Computed values

Formula & Symmetry & Case & Functional & Remark & Atomic volume [Å^3/atom] & observed \\
\hline
MgB2SeS3 & Cm & +0.75% (100) biaxial strain & r²SCAN & - & 18 & - \\
C14H14ClNO2S & P-1 & - & r2SCAN+rVV10 & - & 10 & - \\
SnCd2SiAs4 & I-4 & - & r2SCAN+rVV10 & - & 26 & - \\
VCs3O2S2 & Imm2 & - & r²SCAN & doubtful: it relaxed to a cell whose proportions differ from the given one's by over 8% & 32 & - \\
BiSnRh & F-43m & - & r²SCAN & - & 23 & - \\
GaPdTiLi & F-43m & - & AM05 & - & 14 & - \\
AuY & Cmcm & - & r2SCAN+rVV10 & - & 23 & AuY (Pm-3m): volume = 22.54 Å³/atom (diffraction) \\
Cd2SSe & R3m & +3% (0001) biaxial strain & r²SCAN & - & 28 & - \\